{"compound": "Sc-Ni-Rh-Sn compound ScNiRhSn", "space_group": "F-43m", "method": "r2SCAN", "plasma frequency [eV]": 3.32, "rms Fermi velocity [×10⁵ m/s]": 3.67, "resistivity times mean free path [×10⁻¹⁶ Ω m²]": 17.8}
{"compound": "NO2", "space_group": "Im-3", "system": "pressurized to 3 GPa", "lab value": "NO2 (Im-3) at ambient pressure: highest zone-centre phonon 1724 cm⁻¹ (Raman)", "method": "rVV10", "remark": "without LO-TO splitting", "top optical phonon [cm-1]": 1701}
{"compound": "a-Si0.83N0.1H0.07 (ρ = 2.191 g/cm³)", "method": "r²SCAN+rVV10", "remark": "a learned potential made the glass", "harmonic heat capacity (100 K) [J/(g K)]": 0.296, "harmonic heat capacity (150 K) [J/(g K)]": 0.471, "harmonic heat capacity (200 K) [J/(g K)]": 0.600, "harmonic heat capacity (250 K) [J/(g K)]": 0.692, "harmonic heat capacity (300 K) [J/(g K)]": 0.757, "harmonic heat capacity (400 K) [J/(g K)]": 0.839}
{"compound": "Ga2AlAsTe3", "space_group": "P1", "method": "r2SCAN", "bulk modulus [GPa]": 38}
{"compound": "W-Au-Bi compound W5AuBi", "space_group": "Pm", "method": "r2SCAN", "volume [Å³/atom]": 18.8}
{"compound": "W2FeB2", "space_group": "P4/mbm", "method": "r2SCAN", "largest spin moment within a sphere [μB]": 2.39, "best other order less best altermagnet [meV per magnetic atom]": -20}
{"compound": "Ac2OsO6", "space_group": "P21/c", "method": "r2SCAN", "sizes of spin moments (with spin-orbit coupling, Os) [μB]": 0.78}
{"compound": "Cu-Au-Zn compound CuAu3Zn", "space_group": "C2/c", "method": "r2SCAN", "colour CIELAB (L*)": 89, "colour CIELAB (a*)": 5, "colour CIELAB (b*)": 21, "colour CIELAB (C*)": 22}